When BaMnGe (barium manganese germanide) (space group P4/nmm, no. 129) (-1% biaxial strain in the (100) plane) is calculated with TM, the average DOS within approximately ±0.2 eV of the Fermi level is 0.890 states/eV per atom, the spin polarization near the Fermi level is -30.19 % and the maximum local spin moment is 3.647 μB. In experiments on unstrained BaMnGe (P4/nmm), the ordered moment is 3.7 μB (powder, for Mn, neutron diffraction).
We ran LAK on ordered Sn0.3Si0.7 (space group I-4m2, no. 119) and found that its average DOS within approximately ±0.2 eV of the Fermi level is 0.082 states/eV per atom.
We ran DFT-HSE06 on a (110)-oriented intermetallic Fe2Ni3Cu surface (space group P4/mmm, no. 123) (3.5 Å film) and found that its average DOS within approximately ±0.2 eV of the Fermi level is 0.241 states/eV per atom, its spin polarization near the Fermi level is -0.84 % and its maximum local spin moment is 3.471 μB.
We ran DFT-PBEsol on TaWN (tantalum tungsten nitride) (space group P4/nmm, no. 129) and found that its average DOS within approximately ±0.2 eV of the Fermi level is 0.260 states/eV per atom.
We ran WC on RhPd4Zn5 (space group P4/mmm) and found that its average DOS within approximately ±0.2 eV of the Fermi level is 0.276 states/eV per atom.
When TaSi2C3 (space group P3m1, no. 156) (-1% uniaxial strain along [0001]) is calculated with AM05, the average DOS within approximately ±0.2 eV of the Fermi level is 0.380 states/eV per atom, the E_strain is 1.407 meV per atom and the uniaxial tensile stress (negative in compression) is -4.035 GPa.
We ran DFT-r2SCAN on SnGe4C (space group I-4m2, no. 119) (+0.75% biaxial strain in the (001) plane) (remark: doubtful: the average over energy may be far from the value at the Fermi level itself, and can even change the other way) and found that its average DOS within approximately ±0.2 eV of the Fermi level is 0.164 states/eV per atom.
When intermetallic NbPt2 (space group Immm, no. 71) (-1.6% biaxial strain in the (001) plane) is calculated with WC, the average DOS within approximately ±0.2 eV of the Fermi level is 0.508 states/eV per atom and the ⟨v_F⟩ is 6.446 10⁵ m/s.
When NbMoTe4 (niobium molybdenum telluride) (space group Amm2, no. 38) (+1.6% uniaxial strain along [100]) is calculated with vdW-DF-C09, the average DOS within approximately ±0.2 eV of the Fermi level is 0.586 states/eV per atom.
We ran vdW-DF2 on Ba2YO4 (barium yttrium oxide) (space group I4/mmm, no. 139) and found that its average DOS within approximately ±0.2 eV of the Fermi level is 1.519 states/eV per atom.
When intermetallic MgZrRu4 (space group F-43m, no. 216) (+3% biaxial strain in the (001) plane) is calculated with DFT-PBEsol, the average DOS within approximately ±0.2 eV of the Fermi level is 1.111 states/eV per atom, the E_strain is 13.10 meV per atom and the mean biaxial stress (tension positive) is 4.705 GPa.
When TaNb4VC3 (tantalum niobium vanadium carbide) (space group P3m1, no. 156) is calculated with DFT-r2SCAN (remark: doubtful), the average DOS within approximately ±0.2 eV of the Fermi level is 0.310 states/eV per atom.
When TmMn2Ge2 (thulium manganese germanide) (space group I4/mmm, no. 139) (+3% biaxial strain in the (110) plane) is calculated with DFT-PBEsol (remark: doubtful), the average DOS within approximately ±0.2 eV of the Fermi level is 2.244 states/eV per atom.
We ran r2SCAN-L on intermetallic Ag5RhPt2 (space group P3m1, no. 156) (on the lattice of Fe5RhPt2) and found that its average DOS within approximately ±0.2 eV of the Fermi level is 0.581 states/eV per atom.
We ran OFR2 on rock-salt GaTe (space group Fm-3m, no. 225) (+1.5% uniaxial strain along [001], other dimensions held) and found that its average DOS within approximately ±0.2 eV of the Fermi level is 0.404 states/eV per atom, its ⟨v_F⟩ is 11.09 10⁵ m/s, its E_strain is 0.705 meV per atom and its uniaxial tensile stress (negative in compression) is 1.307 GPa.
When intermetallic Pt5PdZn4 (space group P4/mmm, no. 123) is calculated with PBEsol+SOC, the average DOS within approximately ±0.2 eV of the Fermi level is 0.442 states/eV per atom.